DFT results

DFT-HSE06 predicts that Hf₂InN (P6₃/mmc) has a C33 of 255.2 GPa, a C44 of 105.5 GPa, a νH of 0.228, a polycrystalline longitudinal sound velocity of 4.940 km s⁻¹, an aggregate shear-wave velocity VS of 2.933 km s⁻¹ and a θD^el of 377.8 K.
DFT-HSE06 gives HfCoNiSi₃ (R3m) a C33 of 271.9 GPa, a C44 of 57.22 GPa, a νH of 0.327, a polycrystalline longitudinal sound velocity of 5.963 km s⁻¹, an aggregate shear-wave velocity VS of 3.022 km s⁻¹ and a θD^el of 414.9 K.
PBE+D3 gives YbAgGe (P6̄2m) a C33 of 106 GPa, a C44 of 56.6 GPa and a C66 of 34.5 GPa. Experimentally, YbAgGe (P-62m) has a C33 of 39.7 GPa (hexagonal, single crystal, 4.2 K, zero field, ultrasonic phase comparison), a C44 of 34.4 GPa (hexagonal, single crystal, 4.2 K, zero field, ultrasonic phase comparison) and a C66 of 25 GPa (single crystal, 4.2 K, zero magnetic field, ultrasonic phase comparison).
DFT-PBEsol predicts that Ti₄InGeC₂ (P6̄m2) has a C33 of 286.9 GPa, a C44 of 110.2 GPa, a νH of 0.206, a polycrystalline longitudinal sound velocity of 7.048 km s⁻¹, an aggregate shear-wave velocity VS of 4.287 km s⁻¹ and a θD^el of 587.2 K.
revPBE+D3 gives sellaite (magnesium fluoride) a C33 of 186 GPa, a C44 of 51.6 GPa and a C66 of 92.7 GPa. Measurements on it find a C33 of 201 GPa (single crystal), a C44 of 56.4 GPa (tetragonal, single crystal, 298 K) and a C66 of 97.8 GPa (single crystal, 298 K, ultrasonic pulse).
DFT-PBEsol gives Nb5W2 (R-3m) a C33 of 293.1 GPa, a C44 of 65.88 GPa, a νH of 0.395, a polycrystalline longitudinal sound velocity of 4.916 km s⁻¹, an aggregate shear-wave velocity VS of 2.052 km s⁻¹ and a θD^el of 269.3 K.
DFT-PBEsol gives CaNiSi₃ (I4mm) a C33 of 188.0 GPa, a C44 of 70.31 GPa, an unscreened plasma energy averaged over polarisation directions of 4.867 eV, an intraband plasma energy for polarisation parallel to the basal plane of 5.285 eV, an ωp ∥ c of 3.899 eV and a ⟨ρλ⟩ (orientational average) of 15.20 10⁻¹⁶ Ω m².
RPBE predicts that Cs2AgBiCl6 double perovskite (Fm-3m) has a C33 of 17.0 GPa, a C44 of 7.0 GPa and a C66 of 7.0 GPa. Measurements on it find a C44 of 8.55 GPa (single crystal, 293 K, Brillouin light scattering).
r²SCAN+rVV10 predicts that cubic indium phosphide (F4̄3m) has a C33 of 99.7 GPa, a C44 of 45.7 GPa and a C66 of 45.7 GPa. As measured, InP (F-43m) has a C44 of 44.2 GPa (zinc blende, 300 K).
DFT-PBEsol predicts that LuOs₂Ge₂ (I4/mmm) has a C33 of 260.2 GPa, a C44 of 58.35 GPa, a νH of 0.346, a polycrystalline longitudinal sound velocity of 4.269 km s⁻¹, an aggregate shear-wave velocity VS of 2.072 km s⁻¹ and a θD^el of 268.9 K.
r²SCANh predicts that AlB2-type titanium diboride has a C33 of 480 GPa, a C44 of 274 GPa and a C66 of 312 GPa. Experimentally, TiB2 (P6/mmm) has a C33 of 458.1 GPa (single crystal, 300 K), a C44 of 250 GPa (single crystal) and a C66 of 299 GPa (single crystal, 300 K, rectangular parallelepiped resonance).
DFT-HSE06 predicts that Zr6CAs (R-3) has a C33 of 201.6 GPa, a C44 of 42.29 GPa, a νH of 0.342, a polycrystalline longitudinal sound velocity of 5.080 km s⁻¹, an aggregate shear-wave velocity VS of 2.487 km s⁻¹ and a θD^el of 305.6 K.
RPBE predicts that CoP (Pnma) has a C33 of 305 GPa, a C44 of 109 GPa and a C66 of 108 GPa.
DFT-PBEsol gives TiCoGe2 (P4/nmm) a C33 of 220.2 GPa, a C44 of 93.54 GPa, a νH of 0.246, a polycrystalline longitudinal sound velocity of 5.864 km s⁻¹, an aggregate shear-wave velocity VS of 3.401 km s⁻¹ and a θD^el of 465.9 K.
DFT-HSE06 predicts that MgAg2MoSe4 (I-4) (remark: not the ground state) has a C33 of 57.95 GPa, a C44 of 16.59 GPa, a largest on-site spin moment of 1.493 μ_B, a νH of 0.378, a polycrystalline longitudinal sound velocity of 3.590 km s⁻¹ and an aggregate shear-wave velocity VS of 1.588 km s⁻¹.
DFT-PBEsol gives BaHgIn₃ (I4̄m2) a C33 of 67.11 GPa, a C44 of 10.98 GPa, a νH of 0.357, a polycrystalline longitudinal sound velocity of 2.734 km s⁻¹, an aggregate shear-wave velocity VS of 1.290 km s⁻¹ and a θD^el of 141.4 K.
DFT-PBEsol predicts that ZrNb₂CN₂ (P3̄m1) has a C33 of 475.1 GPa, a C44 of 217.8 GPa, a νH of 0.257, a polycrystalline longitudinal sound velocity of 8.214 km s⁻¹, an aggregate shear-wave velocity VS of 4.700 km s⁻¹ and a θD^el of 696.9 K.
DFT-PBEsol predicts that RbCaSbI₆ (P312) has a C33 of 6.26 GPa, a C44 of 4.07 GPa, a νH of 0.334, a polycrystalline longitudinal sound velocity of 1.771 km s⁻¹, an aggregate shear-wave velocity VS of 0.884 km s⁻¹ and a θD^el of 81.97 K.
DFT-HSE06 predicts that HfNb₂AlC₂ (P6₃/mmc) has a C33 of 349.2 GPa, a C44 of 160.4 GPa and a νH of 0.211.
optB86b-vdW gives BeAlSiO₄(OH) (P2₁/c) a C33 of 305 GPa, a C44 of 102 GPa and a C66 of 76.6 GPa.
DFT-PBEsol predicts that Sc₂Au₂CdCu (I4/mmm) has a C33 of 212.9 GPa, a C44 of 56.06 GPa, a νH of 0.327, a polycrystalline longitudinal sound velocity of 4.133 km s⁻¹, an aggregate shear-wave velocity VS of 2.096 km s⁻¹ and a θD^el of 269.0 K.